crystal, symmetry, system, expt., functional, result
rosiaite-type CaSb₂O₆, -, -, -, DFT (PBEsol), lowest zone-centre optic mode frequency (negative when imaginary) 136.6 cm⁻¹; isotropically averaged linear thermal expansion coefficient (TEC) at room temperature 7.145 ppm/°C; average Grüneisen parameter at room temperature 0.868; heat capacity at room temperature under constant pressure 167.76 J/(mol K); entropy (298.15 K) 165.06 J/(mol K)
CdHgSe₂, R3m, -, -, DFT (PBEsol), lowest zone-centre optic mode frequency (negative when imaginary) 24.55 cm⁻¹; isotropically averaged linear thermal expansion coefficient (TEC) at room temperature 3.689 ppm/°C; average Grüneisen parameter at room temperature 0.409; heat capacity at room temperature under constant pressure 96.80 J/(mol K); entropy (298.15 K) 184.84 J/(mol K)
beta-cristobalite SiO₂, I4̄2d, -, "SiO2 (P3221): linear thermal expansion coefficient 7.43 10⁻⁶/K (along c, at 293 K, from an analysis of published data); SiO2 (amorphous, fused quartz fiber): linear thermal expansion coefficient 0.54 10⁻⁶/K; SiO2 (amorphous, vitreous silica): heat capacity 44.4 J/(mol K) (300 K); SiO2 (low quartz, P3121): linear thermal expansion coefficient 14 10⁻⁶/K (in the basal plane); SiO2 (quartz, P3121): Grüneisen parameter 0.71 (298 K)", PET-OMAD-S (machine-learned potential), lowest zone-centre optic mode frequency (negative when imaginary) 130.5 cm⁻¹; isotropically averaged linear thermal expansion coefficient (TEC) at room temperature 13.32 ppm/°C; linear thermal expansion coefficient perpendicular to the c axis at room temperature 18.59 ppm/°C; linear thermal expansion coefficient parallel to the c axis at room temperature 2.792 ppm/°C; average Grüneisen parameter at room temperature 0.503; heat capacity at room temperature under constant pressure 45.90 J/(mol K)
Li2AgSn, F-43m, -, -, PET-OMAD-S (machine-learned potential), lowest zone-centre optic mode frequency (negative when imaginary) 126.1 cm⁻¹; isotropically averaged linear thermal expansion coefficient (TEC) at room temperature 22.54 ppm/°C; average Grüneisen parameter at room temperature 1.582; heat capacity at room temperature under constant pressure 94.16 J/(mol K); entropy (298.15 K) 132.20 J/(mol K)
hexagonal close-packed Y, -, at a pressure of 4 GPa, "Y (P63/mmc) at ambient pressure: Grüneisen parameter 0.89, heat capacity 26.4 J/(mol K) (298 K); Y (α, P63/mmc) at ambient pressure: standard entropy 44.4 J/(mol K) (298 K)", DFT (PBEsol), lowest zone-centre optic mode frequency (negative when imaginary) 86.84 cm⁻¹; average Grüneisen parameter at room temperature 0.455; heat capacity at room temperature under constant pressure 25.54 J/(mol K); entropy (298.15 K) 43.26 J/(mol K)
CdZnSe₂, P3m1, -, -, DFT (PBEsol), lowest zone-centre optic mode frequency (negative when imaginary) 39.12 cm⁻¹; isotropically averaged linear thermal expansion coefficient (TEC) at room temperature 5.441 ppm/°C; linear thermal expansion coefficient perpendicular to the c axis at room temperature 6.177 ppm/°C; linear thermal expansion coefficient parallel to the c axis at room temperature 3.969 ppm/°C; average Grüneisen parameter at room temperature 0.585; heat capacity at room temperature under constant pressure 95.84 J/(mol K)
KLaTe2, R-3m, -, -, PET-OMAD-S (machine-learned potential), lowest zone-centre optic mode frequency (negative when imaginary) 82.61 cm⁻¹; isotropically averaged linear thermal expansion coefficient (TEC) at room temperature 19.75 ppm/°C; average Grüneisen parameter at room temperature 1.386; heat capacity at room temperature under constant pressure 100.64 J/(mol K); entropy (298.15 K) 198.04 J/(mol K)
δ′-NbN, P63/mmc, -, "NbN (cubic, Fm-3m): linear thermal expansion coefficient 10.1 10⁻⁶/K (293 to 1273 K); NbN (phase not stated): linear thermal expansion coefficient 10.1 10⁻⁶/K (293 to 543 K), heat capacity 38.99 J/(mol K) (298.15 K)", DFT (PBEsol), lowest zone-centre optic mode frequency (negative when imaginary) 176.6 cm⁻¹; isotropically averaged linear thermal expansion coefficient (TEC) at room temperature 4.721 ppm/°C; linear thermal expansion coefficient perpendicular to the c axis at room temperature 6.170 ppm/°C; linear thermal expansion coefficient parallel to the c axis at room temperature 1.824 ppm/°C; average Grüneisen parameter at room temperature 1.652; heat capacity at room temperature under constant pressure 37.18 J/(mol K)
MoAs, I4₁md, -, -, DFT (PBEsol), lowest zone-centre optic mode frequency (negative when imaginary) 125.0 cm⁻¹; isotropically averaged linear thermal expansion coefficient (TEC) at room temperature 6.300 ppm/°C; average Grüneisen parameter at room temperature 1.570; heat capacity at room temperature under constant pressure 47.16 J/(mol K); entropy (298.15 K) 56.86 J/(mol K)
hcp Ag, P63/mmc, -, "Ag (Fm-3m): linear thermal expansion coefficient 20 10⁻⁶/K (approximate), Grüneisen parameter 2.4 (300 K, nominal value), heat capacity 24.8 J/(mol K) (normal conditions); Ag (fcc (A1), Fm-3m): linear thermal expansion coefficient 19.7 10⁻⁶/K (273 to 373 K); Ag (fcc, Fm-3m): linear thermal expansion coefficient 19.7 10⁻⁶/K (293 to 313 K)", DFT (PBEsol), lowest zone-centre optic mode frequency (negative when imaginary) 69.74 cm⁻¹; isotropically averaged linear thermal expansion coefficient (TEC) at room temperature 16.76 ppm/°C; linear thermal expansion coefficient perpendicular to the c axis at room temperature 15.54 ppm/°C; linear thermal expansion coefficient parallel to the c axis at room temperature 19.21 ppm/°C; average Grüneisen parameter at room temperature 2.449; heat capacity at room temperature under constant pressure 25.36 J/(mol K)
rutile-type OsO₂, -, at a pressure of 5 GPa, "OsO2 (P42/mnm) at ambient pressure: heat capacity 13.646 cal/(mol K) (298 K), standard entropy 12.4 cal/(mol K) (298 K); OsO2 (rutile, P42/mnm) at ambient pressure: linear thermal expansion coefficient 0 10⁻⁶/K (along c, 298 K)", DFT (PBEsol), lowest zone-centre optic mode frequency (negative when imaginary) 153.6 cm⁻¹; isotropically averaged linear thermal expansion coefficient (TEC) at room temperature 1.610 ppm/°C; average Grüneisen parameter at room temperature 0.557; heat capacity at room temperature under constant pressure 53.79 J/(mol K); entropy (298.15 K) 51.60 J/(mol K)
C15 CaNi₂, -, -, -, DFT (PBEsol), lowest zone-centre optic mode frequency (negative when imaginary) 154.3 cm⁻¹; isotropically averaged linear thermal expansion coefficient (TEC) at room temperature 13.48 ppm/°C; average Grüneisen parameter at room temperature 1.553; heat capacity at room temperature under constant pressure 73.32 J/(mol K); entropy (298.15 K) 94.17 J/(mol K)
TlSe-type TlInTe₂, I4/mcm, -, -, DFT (PBEsol), lowest zone-centre optic mode frequency (negative when imaginary) 25.57 cm⁻¹; isotropically averaged linear thermal expansion coefficient (TEC) at room temperature 28.13 ppm/°C; linear thermal expansion coefficient perpendicular to the c axis at room temperature 34.36 ppm/°C; linear thermal expansion coefficient parallel to the c axis at room temperature 15.67 ppm/°C; average Grüneisen parameter at room temperature 1.718; heat capacity at room temperature under constant pressure 102.40 J/(mol K)
In₃P₂Sb, I4̄m2, -, -, PET-OMAD-S (machine-learned potential), lowest zone-centre optic mode frequency (negative when imaginary) 43.88 cm⁻¹; isotropically averaged linear thermal expansion coefficient (TEC) at room temperature 4.421 ppm/°C; average Grüneisen parameter at room temperature 0.527; heat capacity at room temperature under constant pressure 139.80 J/(mol K); entropy (298.15 K) 220.68 J/(mol K)
NaNCO, R3m, -, heat capacity 86.6 J/(mol K) (298 K), DFT (PBEsol), lowest zone-centre optic mode frequency (negative when imaginary) 116.8 cm⁻¹; isotropically averaged linear thermal expansion coefficient (TEC) at room temperature 38.07 ppm/°C; linear thermal expansion coefficient perpendicular to the c axis at room temperature 52.91 ppm/°C; linear thermal expansion coefficient parallel to the c axis at room temperature 8.392 ppm/°C; average Grüneisen parameter at room temperature 1.306; heat capacity at room temperature under constant pressure 75.56 J/(mol K)
half-Heusler MgNiSb, F4̄3m, -, -, PET-OMAD-S (machine-learned potential), lowest zone-centre optic mode frequency (negative when imaginary) 181.6 cm⁻¹; isotropically averaged linear thermal expansion coefficient (TEC) at room temperature 13.76 ppm/°C; average Grüneisen parameter at room temperature 1.706; heat capacity at room temperature under constant pressure 71.37 J/(mol K); entropy (298.15 K) 94.41 J/(mol K)